Computed values

| formula | space group | system | method | remark | result | experiment |
|---|---|---|---|---|---|---|
| Pd4S | P-421c | - | DFT (r2SCAN) | without LO-TO splitting | top optical phonon 315 cm-1 | - |
| Ba<sub>5</sub>Nb<sub>2</sub>O<sub>10</sub>(1 1 0) surface | Cmc2<sub>1</sub>, #36 | a half layer of Ba<sub>4</sub>O<sub>2</sub> termination above O, from the bulk band edges | DFT (r2SCAN) | - | surface electron affinity 0.94 eV | - |
| SrAuScSe<sub>3</sub> | P2<sub>1</sub>/m, #11 | - | r2SCAN with spin–orbit coupling | The undoped crystal's own electrons and holes change the coefficient by 10 μV/K or more up to 10¹⁹ per cm³ at 300 K, up to 10²⁰ at 600 K and up to 10²⁰ at 900 K, and the second set's often at heavier doping and lower temperature too. Those values, of which some even have their sign reversed, hang on the gap, and on giving electrons and holes the same relaxation time. r2SCAN usually makes a gap too narrow. HSE06 gives these bands a gap of 0.50 eV | undoped Seebeck coefficient (300 K) -4 μV/K; undoped Seebeck coefficient (600 K) -11 μV/K; undoped Seebeck coefficient (900 K) -19 μV/K | - |
| ZrTaRu | Cmcm | - | DFT (r2SCAN) | - | states at the Fermi level 0.40 per eV per atom | - |
| AlMoO4 | Cmmm | - | r2SCAN+U | - | elastic constant (C11) 624 GPa; elastic constant (C12) 49.6 GPa; elastic constant (C13) 103 GPa; elastic constant (C22) 445 GPa; elastic constant (C23) 235 GPa; elastic constant (C33) 369 GPa | - |
| K<sub>2</sub>AlBr<sub>5</sub> | I4mm, #107 | - | hybrid DFT (HSE06) | - | computed least direct gap 4.49 eV; computed band gap with spin-orbit coupling 4.43 eV | - |
| Ba<sub>2</sub>ZrTiO<sub>6</sub> | Fm-3m, #225 | - | DFT (r2SCAN) | - | band edge's slope at 300 K (conduction edge at a fixed lattice) 0.08 meV/K; band edge's zero point shift (conduction edge at a fixed lattice) -147 meV; band edge's shift at 300 K (conduction edge at a fixed lattice) -123 meV | - |
| IrCo<sub>4</sub>Ni<sub>2</sub>(11-20) surface | R3m, #160 | 6.3 Å thin film | DFT (r2SCAN) | - | surface energy 2.41 J/m2 | - |
| Ag2ICl | P4/mmm | - | DFT (r2SCAN) | doubtful: the cell and its end members may not have kept one structure | energy of mixing from AgCl and AgI in the Fm-3m structure 24.77 meV/atom | - |
| Ti<sub>2</sub>Co<sub>3</sub>Ni | R-3m, #166 | Hf atom occupying a Ti lattice site, 1 of 8 replaced | WC | doubtful: the cells may be in different spin or electronic states, so their differences needn't come from the stated change | density of states within about 0.4 eV of the Fermi level 1.353 states/eV per atom | - |
| CuCd<sub>2</sub>(PO<sub>4</sub>)<sub>2</sub> | P-1, #2 | - | r2SCAN+U | - | volume 12.6 Å³/atom | volume 12.51 Å³/atom (295 K, diffraction) |
| Pd<sub>6</sub>Sn<sub>2</sub>As | P-62m, #189 | - | DFT (r2SCAN) | - | volume 16.5 Å³/atom | - |
| MoS2 | - | N migration by the vacancy mechanism, bulk 2H, on S's site, paired with a vacancy of S, charge +1 | RPA+ on r2SCAN's orbitals | In r2SCAN, at the highest saddle, a mostly empty level lies below the host's valence edge, so the defect may not quite hold this charge there; r2SCAN's gap at that k-point is only 0.43 eV in one structure, and the RPA is unsure at small gaps; this method missed its lab check | migration barrier (within the (0 0 1) plane) 3.14 eV | - |
| Rb<sub>10</sub>Ca<sub>2</sub>O<sub>7</sub> | P1, #1 | - | DFT (r2SCAN) | - | energy of formation -1.46 eV/atom | - |
| Ba<sub>2</sub>UO<sub>2</sub>(PO<sub>4</sub>)<sub>2</sub>(0 1 -1) surface | P-1, #2 | O termination above 2 O | DFT (r2SCAN) | - | surface energy 0.33 J/m2 | - |
| P63/mmc Er(10-11) on I-42d AgGaSe2(101) | - | - | r2SCAN+rVV10 | this method failed a lab check: work of separation | work of separation 2.43 J/m² | - |